Simulation summary

crystal & symmetry & theory & result & experiment \\
\hline
CaMg2Sb2 & P-3m1 & r²SCAN+rVV10 & dω/dP of the highest-frequency phonon 5.2 cm-1/GPa; mode gamma of the highest-energy phonon 0.91; min. Grüneisen γ (modes ≥ 50 cm-1) 0.91; bulk modulus 44 GPa & - \\
Fe3B2 & P4/mbm & r²SCAN & dω/dP of the highest-frequency phonon 2.9 cm-1/GPa; mode gamma of the highest-energy phonon 0.93; bulk modulus 237 GPa & - \\
Sc$_{3}$RuC$_{4}$ & Immm & r²SCAN & dω/dP of the highest-frequency phonon 3.9 cm-1/GPa; mode gamma of the highest-energy phonon 0.64; min. Grüneisen γ (modes ≥ 50 cm-1) 0.61; bulk modulus 187 GPa & - \\
Y$_{5}$Ge$_{3}$ & P6$_{3}$/mcm & r²SCAN & dω/dP of the highest-frequency phonon 4.4 cm-1/GPa; mode gamma of the highest-energy phonon 1.52; min. Grüneisen γ (modes ≥ 50 cm-1) 0.7; bulk modulus 73 GPa & - \\
GeSb2Te4 & R3m & r²SCAN+rVV10 & dω/dP of the highest-frequency phonon 2.4 cm-1/GPa; mode gamma of the highest-energy phonon 0.40; min. Grüneisen γ (modes ≥ 50 cm-1) 0.4; bulk modulus 30 GPa & - \\
YInO3 & Pnma & r²SCAN & dω/dP of the highest-frequency phonon 4.2 cm-1/GPa; mode gamma of the highest-energy phonon 1.06; bulk modulus 159 GPa & - \\
GeSb2Se4 & R3m & r²SCAN+rVV10 & dω/dP of the highest-frequency phonon 2.1 cm-1/GPa; mode gamma of the highest-energy phonon 0.31; min. Grüneisen γ (modes ≥ 50 cm-1) -0.02; bulk modulus 32 GPa & - \\
Y2Fe2Si2C & C2/m & r²SCAN & dω/dP of the highest-frequency phonon 5.1 cm-1/GPa; mode gamma of the highest-energy phonon 0.66; min. Grüneisen γ (modes ≥ 50 cm-1) 0.66; bulk modulus 107 GPa & - \\
Y$_{2}$FeCrO$_{6}$ & P2$_{1}$/c & r²SCAN+U & dω/dP of the highest-frequency phonon 5.1 cm-1/GPa; mode gamma of the highest-energy phonon 1.51; min. Grüneisen γ (modes ≥ 50 cm-1) 0.72; bulk modulus 199 GPa & - \\
MnGeO$_{4}$ & Cmmm & r²SCAN+U & dω/dP of the highest-frequency phonon 5.3 cm-1/GPa; mode gamma of the highest-energy phonon 1.60; min. Grüneisen γ (modes ≥ 50 cm-1) -4.0; bulk modulus 248 GPa & - \\
Sr$_{2}$Co(BO$_{3}$)$_{2}$ & C2/m & r²SCAN+U & dω/dP of the highest-frequency phonon 4.9 cm-1/GPa; mode gamma of the highest-energy phonon 0.42; min. Grüneisen γ (modes ≥ 50 cm-1) -0.14; bulk modulus 106 GPa & - \\
ScCuSi & P-62m & r²SCAN & dω/dP of the highest-frequency phonon 5.0 cm-1/GPa; mode gamma of the highest-energy phonon 1.58; min. Grüneisen γ (modes ≥ 50 cm-1) 1.07; bulk modulus 120 GPa & - \\
BaTaO3 & Pm-3m & r²SCAN & dω/dP of the highest-frequency phonon 7.2 cm-1/GPa; mode gamma of the highest-energy phonon 2.54; min. Grüneisen γ (modes ≥ 50 cm-1) 0.58; bulk modulus 195 GPa & - \\
Bi$_{4}$O$_{7}$ & P$\bar{1}$ & r²SCAN & dω/dP of the highest-frequency phonon 5.9 cm-1/GPa; mode gamma of the highest-energy phonon 0.70; min. Grüneisen γ (modes ≥ 50 cm-1) -0.15; bulk modulus 76 GPa & bulk modulus = 101 GPa (synchrotron powder XRD in a diamond anvil cell) \\
Al$_{2}$SiTe & I$\bar{4}$2d & r²SCAN+rVV10 & dω/dP of the highest-frequency phonon 8.9 cm-1/GPa; mode gamma of the highest-energy phonon 1.12; min. Grüneisen γ (modes ≥ 50 cm-1) -1.6; bulk modulus 60 GPa & - \\
ScMnSi & P$\bar{6}$2m & r²SCAN & dω/dP of the highest-frequency phonon 6.0 cm-1/GPa; mode gamma of the highest-energy phonon 1.59; min. Grüneisen γ (modes ≥ 50 cm-1) 0.9; bulk modulus 97 GPa & - \\